Task: estimate the r2SCAN meta-GGA result for Ac2UAs2N2 (C2/m, no. 12).
Answer: E_hull 12 meV per atom, E_coh 5.65 eV atom⁻¹, D_calc 8.87 g/cm3 and formation energy with SOC -1.688 eV atom⁻¹

Task: estimate the r2SCAN meta-GGA result for Sr5In2Sn (I4/mcm, no. 140).
Answer: Sr 4d projected DOS at the Fermi level (states/eV per Sr atom) 0.52, In 5s projected DOS at the Fermi level (states/eV per In atom) 0.013, In 5p projected DOS at the Fermi level (states/eV per In atom) 0.85, Sn 5s projected DOS at the Fermi level (states/eV per Sn atom) 0.009 and Sn 5p projected DOS at the Fermi level (states/eV per Sn atom) 0.32

Q: What does HSE06 hybrid DFT give for LaTiNO2 (I212121, no. 24)?
A: The formation energy is -2.85 eV atom⁻¹.

Q: What does r2SCAN meta-GGA give for Ni2RhZn2 (C2/m, no. 12)?
A: The EFG Vzz (Ni) is -2.13 ×10²¹ V/m², the electric field gradient asymmetry η at the nickel nucleus is 0.97, the Ni quadrupolar coupling constant CQ (absolute value) is 8.33 MHz, the highest NQR transition frequency for Ni is 4.77 MHz, the EFG Vzz (Rh) is -2.58 ×10²¹ V/m² and the electric field gradient asymmetry η at the rhodium nucleus is 0.30.

Q: What does r2SCAN meta-GGA give for BaMgTaN3 (Cmcm, no. 63)?
A: The EFG Vzz (Ba) is 18.4 ×10²¹ V/m², the electric field gradient asymmetry η at the barium nucleus is 0.02, the Ba quadrupolar coupling constant CQ (absolute value) is 105 MHz, the highest NQR transition frequency for Ba is 52.4 MHz, the EFG Vzz (Mg) is 0.59 ×10²¹ V/m² and the electric field gradient asymmetry η at the magnesium nucleus is 0.24.

Task: estimate the r2SCAN meta-GGA result for Zr4Ga3Al (Pmm2, no. 25).
Answer: modulus of rigidity (G) 73.0 GPa, elastic modulus (E) 182 GPa, ν 0.25, D_calc 6.42 g/cm3, bulk modulus (K) 119 GPa and universal anisotropic index 1.1

Task: estimate the r2SCANh result for Cu4O3 (I41/amd, no. 141).
Answer: calculated band-gap energy 1.85 eV
Measurements on Cu4O3 (I41/amd) find an optical gap of 1.37 eV (the onset of strong absorption, above a weaker tail, at room temperature, by optical absorption, on a film).

Task: estimate the HSE06 hybrid DFT result for AgBrCl (Cm, no. 8).
Answer: calculated min. direct gap 1.44 eV

Q: What does r2SCAN+D3(BJ)-ATM give for Ba3Sc2Cu2O5S2 (I4/mmm, no. 139) (uniaxial strain ∥ [001]: -2.25%, transverse dimensions constant)?
A: The calculated smallest direct gap is 1.971 eV.
As measured, unstrained Ba3Sc2Cu2O5S2 (I4/mmm) has a band gap of 3.27 eV (powder, diffuse reflectance).

Task: estimate the r2SCAN+rVV10 result for CsDyCdSe3 (Cmcm, no. 63) (T/K = 600).
Answer: cubic anharmonic force as a percentage of the harmonic force at classical thermal displacements 30, 4ph percentage of the scattering rate of heat-carrying modes 23 and percentage of κ_lat carried by phonon coherences 16

Q: What does r2SCAN+rVV10 give for SrGaAlTe4 (P4/nbm, no. 125) (T/K = 600)?
A: The median mean free path of heat carriers is 19 nm, the median speed of heat-carrying phonons is 1.8 km s⁻¹ and the median relaxation time τ of the heat carriers is 8.7 ps.

Task: estimate the r2SCAN+D3(BJ) result for Sr2SiO4 (strontium orthosilicate) (I4/mmm, no. 139).
Answer: volume per atom 11.9 Å³/atom